Ca6YIr2 [C2/c] by GGA-PBE -> volume 31 A^3/atom
α-cristobalite silica [P4_12_12] by PET-OMAD-S (machine-learned potential) -> min. optical phonon freq. at Γ (imag. as negative) 38.67 1/cm
Ba1 Mg3 Se4 [P-3m1] by r²SCAN (remark: the crystal is unstable) -> ΔE for loss of solid elemental Se 2.60 eV per Se atom
Al1 Co2 Pt1 [Pmmm] by GGA-PBEsol -> volume 12 A^3/atom
magnesium nitride chloride (Mg2NCl) [R-3m] by GGA-PBE -> magnetic moment 0.0 μ_B/atom
Au2 Sr1 [Imma] by r²SCAN -> volume 25 A^3/atom [experiment: volume 24.15 Å³/atom (diffraction)]
Ca1 H1 Si1 [R-3m] by r2SCAN with the coupling to phonons -> r2SCAN Sommerfeld coefficient 1.45 mJ/(mol K²)
Co1 Ge2 Ni1 [P4/mmm], using the CoNiSi2 cell parameters by GGA-PBEsol -> bulk resistivity at room temperature 22 micro-ohm cm
ScCd3 [Pm-3m] by r²SCAN -> heat of formation -0.2 eV/atom
Hf3 La1 N5 [Cmcm] by GGA-PBE -> calculated minimum direct band gap 0.51 eV
As1 Ru2 [Pnma], compare: mixture by RPBE against the same mixture -> E_RPBE(compound) − E_RPBE(competing-phase mixture) 132 meV per atom
NaLiAuBi [Amm2] by GGA-PBE -> density ρ 7.27 g/cm³, signed distance to the hull of all other phases (positive above) 50 meV per atom, E_coh per atom 2.45 eV/atom
Pd3Tl [I4/mmm], interstitial H by GGA-PBE -> binding energy of an extra hydrogen atom to the host lattice 0.50 eV, relaxation volume Ω_rel of an interstitial hydrogen atom 2.1 Å^3, ΔM_tot of the cell on adding one H atom 0.00 Bohr magnetons
Be1 Si1 Y1 [I-4m2] by r²SCAN -> calculated Eg 0.0 eV
Cl2 I1 Zr3 [C2/m] by optB86b-vdW -> exfoliation energy 18.3 meV/Å²
O14 P2 Pb3 W1 Zn3 [P321] by r2SCAN+rVV10 -> calculated minimum direct band gap 3.61 eV